Simulation summary

NO$_{3}$Sc$_{4}$ [R$\bar{3}$m] / r²SCAN / magnetic moment per atom: 0.00 μB per atom
LiAc2USe6 [R3] / r2SCAN+rVV10 shifted to the HSE06 gap / refractive index at 589 nm (E ⊥ c): 2.87 / n$_{c}$(589 nm): 2.82
Co$_{4}$Fe [I4/m] / r²SCAN / C$_{11}$: 349 GPa / C$_{12}$: 99.4 GPa / C$_{13}$: 159 GPa / C$_{33}$: 287 GPa / C$_{44}$: 157 GPa / C$_{66}$: 95.0 GPa
PoO$_{2}$ (polonium dioxide) [Fm$\bar{3}$m] / r²SCAN / modulus of rigidity: 83 GPa / Young's modulus: 217 GPa
AlAu$_{2}$Mg [Fm$\bar{3}$m] / r²SCAN / plasma energy ħω_p: 8.70 eV / root mean square (RMS) electron velocity on the Fermi surface: 13.9 ×10⁵ m/s / bulk resistivity × electron mean free path: 9.10 ×10⁻¹⁶ Ω m²
Li2BeSiTe4 [I-4] / r2SCAN+rVV10 / vib. free energy (50 K): 40 meV atom⁻¹ / vib. free energy (100 K): 35 meV atom⁻¹ / vib. free energy (200 K): 15 meV atom⁻¹ / vib. free energy (298 K): -14 meV atom⁻¹ / vib. free energy (600 K): -144 meV atom⁻¹ / vib. free energy (1000 K): -374 meV atom⁻¹
NaZn2AlSe4 [I-42m] / HSE / calculated minimum direct band gap: 2.71 eV / calculated band gap in the presence of spin-orbit coupling: 2.62 eV
AlCo$_{4}$GaU$_{4}$ [Pmmm] / r²SCAN / bulk modulus K: 117 GPa
Mg2Cu6Al5 [Pm-3] / r²SCAN / unscreened Drude plasma frequency ħω_p: 4.25 eV / energy of the lowest plasmon mode: 15.95 eV / solar absorptivity of the opaque material: 33 % / visible light transmittance of a 10 nm film: 13 % / average interband dielectric loss factor ε″ over the 800–2500 nm band: 48
Pt2Mg3Ag3 [R-3m], 1 + 1 superlattice / GGA-PBEsol / DOS near E$_{F}$ (about ±0.4 eV): 0.357 states/eV per atom / G$_{H}$: 41.50 GPa / E$_{Hill}$: 111.2 GPa / Poisson's ratio (Voigt–Reuss–Hill average): 0.340 / v$_{L}$ (polycrystal): 4.141 km/s / polycrystalline shear wave velocity: 2.040 km/s
Co2CrS4 [Imma] / r2SCAN shifted to the HSE06 gap / n$_{a}$(589 nm): 4.89 / RI at 589 nm (along b): 5.43 / n$_{c}$(589 nm): 4.33
K2CdO2 [Pbcn], Ho on Cd's site, in the growth that favours it most / r2SCAN with HSE06 band edges / defect formation energy at mid-gap: 0.37 eV
Ir$_{2}$SrZn$_{2}$ [I4/mmm] / r²SCAN / Re ε$_{r}$ at 633 nm wavelength: 10 / imaginary part of the relative permittivity at 633 nm: 31
C8H5F [P21] / r2SCAN+rVV10 / C$_{44}$: 5.8 GPa / C$_{55}$: 4.0 GPa / C$_{66}$: 4.4 GPa / C$_{15}$: 2.1 GPa / C$_{25}$: -0.5 GPa / C$_{35}$: -0.9 GPa
Cl$_{12}$Fr$_{4}$InSb [P4/mmm] / r2SCAN+rVV10 / hull distance: 0.0 meV atom⁻¹ / density ρ: 4.55 g cm⁻³ / E$_{form}$ (SOC): -1.760 eV atom⁻¹
MoO$_{6}$Rh$_{2}$ [P4$_{2}$/mnm] / HSE / calculated minimum direct band gap: 0.75 eV / calculated band gap in the presence of spin-orbit coupling: 0.63 eV / calculated smallest same-k valence-to-conduction gap with SOC: 0.71 eV
AlO$_{4}$SiTl [Pnma], titanium on the aluminum site, Δμ at the growth limit of lowest defect ΔH$_{f}$ / r2SCAN with HSE06 band edges (remark: further charges may be stable) / defect formation energy of the +1 charge state for E$_{F}$ at the valence band edge: -2.68 eV
Mg$_{3}$O$_{6}$W [R$\bar{3}$] / r²SCAN / avg. Bader charge (Mg): 1.77 e / avg. Bader charge (W): 3.18 e / avg. Bader charge (O): -1.41 e
Ga$_{3}$SiY$_{2}$ [Pmm2] / r²SCAN / plasma energy ħω_p: 4.1 eV / rms Fermi velocity √⟨v_F²⟩: 0.65 ×10⁶ m/s / spin-summed density of states at the Fermi energy: 0.30 per eV per atom / λ: 0.52 / λ$_{tr}$: 0.52 / phonon energy at which the cumulative transport electron-phonon coupling reaches half its total: 10 meV
AmFrI$_{3}$ [Cmcm] / r2SCAN+rVV10 / electron DOS mass m$_{de}$: 0.44 m_e / effective density of states at the conduction band edge at 300 K: 7.3e+18 cm^-3 / CB1–CB2 separation within the CBM spin channel: 0.04 eV / energy separation to the opposite-spin conduction band minimum: 0.62 eV / effective mass of holes: 4.9 m_e / density-of-states mass m$_{d}$* for holes: 5.2 m_e
LiO (lithium peroxide) [C2/m], sodium on the lithium site, 1 of 24 replaced / HSE / a-axis length: 5.673 Å / lattice constant b: 3.513 Å / unit cell dimension c: 3.907 Å / average distance from the dopant site to its 5 nearest neighbors: 2.200 Å / per-atom volume change ΔV/V$_{0}$: 2.050 %
CGaTeY$_{4}$ [Cmcm] / r²SCAN / nearest-neighbour Y–C distance: 2.38 Å / nearest-neighbour Y–Ga distance: 3.03 Å / nearest-neighbour Y–Te distance: 3.09 Å
koechlinite (Bi$_{2}$MoO$_{6}$) / r²SCAN / mean atomic volume: 13.9 Å³/atom [experimental value: volume 13.62 Å³/atom (diffraction)]
CsBr$_{3}$ (cesium tribromide) [Pnma] / r2SCAN+rVV10 / energy separation ΔE to the next valence band: 0.00 eV